Calculated properties

r2SCAN+rVV10 gives rhombohedral graphite (C) [R3̄m] (-0.5% [112̄0] uniaxial strain) a lattice constant c of 10.02 Å, a density of 2.293 g/cm³, a mean distance to the nearest neighbour of 1.414 Å, a shortest distance from C to its first shell of neighbours of 1.414 Å, a longest distance from C to its first shell of neighbours of 1.419 Å and a mean transverse strain of 0.017 %. Measurements on unstrained C (phase not stated) find a density of 3.5 g/cm³ (293 K, higher of two allotrope values). Measurements on unstrained C (rhombohedral graphite, R-3m) find a = 2.46, c = 10.061 Å (hexagonal axes, X-ray diffraction). PBEsol gives melanothallite (Cu₂OCl₂) a lattice constant c of 9.759 Å, a density of 4.041 g/cm³ and a mean distance to the nearest neighbour of 2.061 Å. In the lab, it shows a = 7.448, b = 9.599, c = 9.689 Å (293 K, diffraction, on the paper's own axes) and a density of 4080 kg/m³, or 4.08 g/cm³.